Calculated properties

[PBEsol] TaNb (Fd-3m, #227): lowest zone-centre optic mode frequency (negative when imaginary) = 146.1 cm⁻¹, orientation-averaged linear thermal expansion coefficient α_L(300 K) = 6.884 10⁻⁶/K, Gruneisen gamma at 300 K = 1.725, isobaric heat capacity C_p at T = 300 K = 50.50 J/(mol K), standard entropy at 298.15 K = 76.74 J/(mol K)
[PBEsol] Ca3SSe2 (Immm, #71): lowest zone-centre optic mode frequency (negative when imaginary) = 108.6 cm⁻¹, ⟨ε_∞⟩ = 5.637, orientation-averaged linear thermal expansion coefficient α_L(300 K) = 14.04 10⁻⁶/K, Gruneisen gamma at 300 K = 1.440, isobaric heat capacity C_p at T = 300 K = 143.88 J/(mol K), standard entropy at 298.15 K = 196.92 J/(mol K)
[PET-OMAD-S (machine-learned potential)] MgSc2Al (Fm-3m, #225): lowest zone-centre optic mode frequency (negative when imaginary) = 205.8 cm⁻¹, orientation-averaged linear thermal expansion coefficient α_L(300 K) = 14.63 10⁻⁶/K, Gruneisen gamma at 300 K = 1.427, isobaric heat capacity C_p at T = 300 K = 93.36 J/(mol K), standard entropy at 298.15 K = 114.28 J/(mol K)
[PET-OMAD-S (machine-learned potential)] SnSi5 (Imm2, #44): lowest zone-centre optic mode frequency (negative when imaginary) = 80.73 cm⁻¹, orientation-averaged linear thermal expansion coefficient α_L(300 K) = 2.957 10⁻⁶/K, Gruneisen gamma at 300 K = 0.428, isobaric heat capacity C_p at T = 300 K = 125.94 J/(mol K), standard entropy at 298.15 K = 146.70 J/(mol K)
[r²SCAN] Al2O3 (R-3, #148): lowest zone-centre optic mode frequency (negative when imaginary) = 286.8 cm⁻¹, orientation-averaged linear thermal expansion coefficient α_L(300 K) = 5.133 10⁻⁶/K, CTE perpendicular to c at 300 K = 5.235 10⁻⁶/K, linear thermal expansion coefficient parallel to the c axis at 300 K = 4.928 10⁻⁶/K, Gruneisen gamma at 300 K = 1.099, isobaric heat capacity C_p at T = 300 K = 79.00 J/(mol K) [experiment: Al2O3 (phase not stated): linear thermal expansion coefficient 7.5 10⁻⁶/K (298 to 1000 K), linear thermal expansion coefficient 6.7 10⁻⁶/K (along c, 323 K), Grüneisen parameter 1.27, heat capacity 79.04 J/(mol K) (298 K); Al2O3 (sapphire, R-3c): linear thermal expansion coefficient 7.5 10⁻⁶/K (in the basal plane)]
[r²SCAN] InGaAl3Sb5 (Imm2): lowest zone-centre optic mode frequency (negative when imaginary) = 42.34 cm⁻¹, orientation-averaged linear thermal expansion coefficient α_L(300 K) = 4.483 10⁻⁶/K, Gruneisen gamma at 300 K = 0.560, isobaric heat capacity C_p at T = 300 K = 232.7 J/(mol K), standard entropy at 298.15 K = 363.4 J/(mol K)
[r²SCAN] Ca5SSe4 (Immm, #71): lowest zone-centre optic mode frequency (negative when imaginary) = 82.83 cm⁻¹, orientation-averaged linear thermal expansion coefficient α_L(300 K) = 13.68 10⁻⁶/K, Gruneisen gamma at 300 K = 1.439, isobaric heat capacity C_p at T = 300 K = 240.5 J/(mol K), standard entropy at 298.15 K = 334.9 J/(mol K)
[PBEsol] ZrIrP (F-43m, #216): lowest zone-centre optic mode frequency (negative when imaginary) = 207.1 cm⁻¹, orientation-averaged linear thermal expansion coefficient α_L(300 K) = 6.652 10⁻⁶/K, Gruneisen gamma at 300 K = 1.732, isobaric heat capacity C_p at T = 300 K = 69.33 J/(mol K), standard entropy at 298.15 K = 88.29 J/(mol K), signed birefringence (n_ε − n_ω) = 0.000
[PBEsol] Sc6Ga2O (Fm-3m): lowest zone-centre optic mode frequency (negative when imaginary) = 80.58 cm⁻¹, orientation-averaged linear thermal expansion coefficient α_L(300 K) = 11.66 10⁻⁶/K, Gruneisen gamma at 300 K = 1.411, isobaric heat capacity C_p at T = 300 K = 214.56 J/(mol K), standard entropy at 298.15 K = 275.67 J/(mol K)
[r²SCAN] WCuAl2 (P4/mmm, #123): lowest zone-centre optic mode frequency (negative when imaginary) = 141.6 cm⁻¹, orientation-averaged linear thermal expansion coefficient α_L(300 K) = 9.741 10⁻⁶/K, Gruneisen gamma at 300 K = 1.878, isobaric heat capacity C_p at T = 300 K = 92.68 J/(mol K), standard entropy at 298.15 K = 118.28 J/(mol K)
[PET-OMAD-S (machine-learned potential)] MgTe (R3m): lowest zone-centre optic mode frequency (negative when imaginary) = 32.09 cm⁻¹, orientation-averaged linear thermal expansion coefficient α_L(300 K) = 1.549 10⁻⁶/K, Gruneisen gamma at 300 K = 0.147, isobaric heat capacity C_p at T = 300 K = 47.04 J/(mol K), standard entropy at 298.15 K = 77.60 J/(mol K) [experiment: MgTe (phase not stated): standard entropy 74.48 J/(mol K) (298.15 K)]
[PBEsol] Ga4PAs2Sb (P-4m2, #115): lowest zone-centre optic mode frequency (negative when imaginary) = 53.74 cm⁻¹, orientation-averaged linear thermal expansion coefficient α_L(300 K) = 6.010 10⁻⁶/K, Gruneisen gamma at 300 K = 0.740, isobaric heat capacity C_p at T = 300 K = 185.68 J/(mol K), standard entropy at 298.15 K = 263.28 J/(mol K)
[PET-OMAD-S (machine-learned potential)] MgCd2Sn (P4/mmm, #123): lowest zone-centre optic mode frequency (negative when imaginary) = 63.03 cm⁻¹, orientation-averaged linear thermal expansion coefficient α_L(300 K) = 25.99 10⁻⁶/K, Gruneisen gamma at 300 K = 2.312, isobaric heat capacity C_p at T = 300 K = 102.84 J/(mol K), standard entropy at 298.15 K = 189.08 J/(mol K)
[PBEsol] Nb2CrRu (Fm-3m, #225): lowest zone-centre optic mode frequency (negative when imaginary) = 208.9 cm⁻¹, orientation-averaged linear thermal expansion coefficient α_L(300 K) = 5.869 10⁻⁶/K, Gruneisen gamma at 300 K = 1.662, isobaric heat capacity C_p at T = 300 K = 94.32 J/(mol K), standard entropy at 298.15 K = 113.08 J/(mol K)
[PBEsol] SrMg2N2 (P-3m1, #164): lowest zone-centre optic mode frequency (negative when imaginary) = 136.5 cm⁻¹, orientation-averaged linear thermal expansion coefficient α_L(300 K) = 11.47 10⁻⁶/K, CTE perpendicular to c at 300 K = 9.550 10⁻⁶/K, linear thermal expansion coefficient parallel to the c axis at 300 K = 15.30 10⁻⁶/K, Gruneisen gamma at 300 K = 1.456, isobaric heat capacity C_p at T = 300 K = 103.00 J/(mol K)
[PBEsol] In4PAsN2 (P-42m, #111): lowest zone-centre optic mode frequency (negative when imaginary) = 66.90 cm⁻¹, orientation-averaged linear thermal expansion coefficient α_L(300 K) = 4.407 10⁻⁶/K, Gruneisen gamma at 300 K = 0.647, isobaric heat capacity C_p at T = 300 K = 176.24 J/(mol K), standard entropy at 298.15 K = 245.20 J/(mol K)
[r²SCAN] MgMoN2 (P63/mmc, #194), at 12 gigapascals: lowest zone-centre optic mode frequency (negative when imaginary) = 135.8 cm⁻¹, orientation-averaged linear thermal expansion coefficient α_L(300 K) = 4.271 10⁻⁶/K, CTE perpendicular to c at 300 K = 4.121 10⁻⁶/K, linear thermal expansion coefficient parallel to the c axis at 300 K = 4.571 10⁻⁶/K, Gruneisen gamma at 300 K = 1.405, isobaric heat capacity C_p at T = 300 K = 64.76 J/(mol K)
[PBEsol] Ir2GaAl (P4/mmm, #123): lowest zone-centre optic mode frequency (negative when imaginary) = 91.40 cm⁻¹, orientation-averaged linear thermal expansion coefficient α_L(300 K) = 8.932 10⁻⁶/K, Gruneisen gamma at 300 K = 2.339, isobaric heat capacity C_p at T = 300 K = 94.88 J/(mol K), standard entropy at 298.15 K = 127.40 J/(mol K)
[PET-OMAD-S (machine-learned potential)] YCoC2 (Amm2, #38): lowest zone-centre optic mode frequency (negative when imaginary) = 194.4 cm⁻¹, orientation-averaged linear thermal expansion coefficient α_L(300 K) = 4.206 10⁻⁶/K, Gruneisen gamma at 300 K = 0.786, isobaric heat capacity C_p at T = 300 K = 73.76 J/(mol K), standard entropy at 298.15 K = 75.72 J/(mol K)
[PBEsol] CaLaSe2 (P4/mmm, #123): lowest zone-centre optic mode frequency (negative when imaginary) = 79.07 cm⁻¹, orientation-averaged linear thermal expansion coefficient α_L(300 K) = 12.36 10⁻⁶/K, CTE perpendicular to c at 300 K = 12.26 10⁻⁶/K, linear thermal expansion coefficient parallel to the c axis at 300 K = 12.56 10⁻⁶/K, Gruneisen gamma at 300 K = 1.593, isobaric heat capacity C_p at T = 300 K = 98.60 J/(mol K)
[r²SCAN] Sc3In2N5 (Immm, #71): lowest zone-centre optic mode frequency (negative when imaginary) = 113.6 cm⁻¹, orientation-averaged linear thermal expansion coefficient α_L(300 K) = 8.571 10⁻⁶/K, Gruneisen gamma at 300 K = 1.889, isobaric heat capacity C_p at T = 300 K = 200.6 J/(mol K), standard entropy at 298.15 K = 190.8 J/(mol K)
[PBEsol] In3GaAl2P6 (Pmm2, #25): lowest zone-centre optic mode frequency (negative when imaginary) = 55.90 cm⁻¹, ⟨ε_∞⟩ = 10.04, orientation-averaged linear thermal expansion coefficient α_L(300 K) = 3.694 10⁻⁶/K, Gruneisen gamma at 300 K = 0.526, isobaric heat capacity C_p at T = 300 K = 262.9 J/(mol K), standard entropy at 298.15 K = 335.5 J/(mol K)
[r²SCAN] GaAlAsN (P3m1): lowest zone-centre optic mode frequency (negative when imaginary) = 82.47 cm⁻¹, orientation-averaged linear thermal expansion coefficient α_L(300 K) = 8.351 10⁻⁶/K, CTE perpendicular to c at 300 K = 11.51 10⁻⁶/K, linear thermal expansion coefficient parallel to the c axis at 300 K = 2.043 10⁻⁶/K, Gruneisen gamma at 300 K = 1.200, isobaric heat capacity C_p at T = 300 K = 83.84 J/(mol K)
[PBEsol] RbLaO2 (R-3m, #166): lowest zone-centre optic mode frequency (negative when imaginary) = 62.14 cm⁻¹, orientation-averaged linear thermal expansion coefficient α_L(300 K) = 13.58 10⁻⁶/K, CTE perpendicular to c at 300 K = 9.952 10⁻⁶/K, linear thermal expansion coefficient parallel to the c axis at 300 K = 20.83 10⁻⁶/K, Gruneisen gamma at 300 K = 1.451, isobaric heat capacity C_p at T = 300 K = 92.32 J/(mol K)
[PET-OMAD-S (machine-learned potential)] MoNb (Fd-3m, #227): lowest zone-centre optic mode frequency (negative when imaginary) = 193.4 cm⁻¹, orientation-averaged linear thermal expansion coefficient α_L(300 K) = 5.980 10⁻⁶/K, Gruneisen gamma at 300 K = 1.523, isobaric heat capacity C_p at T = 300 K = 47.16 J/(mol K), standard entropy at 298.15 K = 60.76 J/(mol K)
[PBEsol] GaAl3Sb3As (Pm): lowest zone-centre optic mode frequency (negative when imaginary) = 43.78 cm⁻¹, orientation-averaged linear thermal expansion coefficient α_L(300 K) = 4.895 10⁻⁶/K, Gruneisen gamma at 300 K = 0.600, isobaric heat capacity C_p at T = 300 K = 183.84 J/(mol K), standard entropy at 298.15 K = 265.52 J/(mol K)
[PBEsol] InAlBP3 (Cm, #8): lowest zone-centre optic mode frequency (negative when imaginary) = 86.67 cm⁻¹, orientation-averaged linear thermal expansion coefficient α_L(300 K) = 3.844 10⁻⁶/K, Gruneisen gamma at 300 K = 0.598, isobaric heat capacity C_p at T = 300 K = 120.48 J/(mol K), standard entropy at 298.15 K = 131.82 J/(mol K)
[PET-OMAD-S (machine-learned potential)] monoclinic HfO2 (P21/c), at 6 GPa: lowest zone-centre optic mode frequency (negative when imaginary) = 134.8 cm⁻¹, orientation-averaged linear thermal expansion coefficient α_L(300 K) = 5.184 10⁻⁶/K, Gruneisen gamma at 300 K = 0.960, isobaric heat capacity C_p at T = 300 K = 56.19 J/(mol K), standard entropy at 298.15 K = 53.79 J/(mol K) [experiment: HfO2 (P21/c) at ambient pressure: heat capacity 60.3 J/(mol K) (298.15 K, evaluated compilation); HfO2 (monoclinic, P21/c) at ambient pressure: linear thermal expansion coefficient 6.5 10⁻⁶/K (273 to 673 K), standard entropy 14.18 cal/(mol K) (298 K)]
[PET-OMAD-S (machine-learned potential)] HfSiO4 (I41/amd): lowest zone-centre optic mode frequency (negative when imaginary) = 145.6 cm⁻¹, orientation-averaged linear thermal expansion coefficient α_L(300 K) = 2.641 10⁻⁶/K, Gruneisen gamma at 300 K = 0.666, isobaric heat capacity C_p at T = 300 K = 101.58 J/(mol K), standard entropy at 298.15 K = 92.28 J/(mol K) [experiment: linear thermal expansion coefficient 3.6 10⁻⁶/K (298 to 1573 K, XRD)]
[r²SCAN] IrAsTe (P213): lowest zone-centre optic mode frequency (negative when imaginary) = 104.7 cm⁻¹, orientation-averaged linear thermal expansion coefficient α_L(300 K) = 6.301 10⁻⁶/K, Gruneisen gamma at 300 K = 1.485, isobaric heat capacity C_p at T = 300 K = 70.68 J/(mol K), standard entropy at 298.15 K = 92.97 J/(mol K)
[PET-OMAD-S (machine-learned potential)] RhAsTe (Pmn21, #31): lowest zone-centre optic mode frequency (negative when imaginary) = 97.59 cm⁻¹, orientation-averaged linear thermal expansion coefficient α_L(300 K) = 7.921 10⁻⁶/K, Gruneisen gamma at 300 K = 1.481, isobaric heat capacity C_p at T = 300 K = 71.19 J/(mol K), standard entropy at 298.15 K = 96.72 J/(mol K)
[PET-OMAD-S (machine-learned potential)] Al3NP2 (Imm2, #44): lowest zone-centre optic mode frequency (negative when imaginary) = 140.3 cm⁻¹, orientation-averaged linear thermal expansion coefficient α_L(300 K) = 4.735 10⁻⁶/K, Gruneisen gamma at 300 K = 0.763, isobaric heat capacity C_p at T = 300 K = 117.12 J/(mol K), standard entropy at 298.15 K = 110.22 J/(mol K)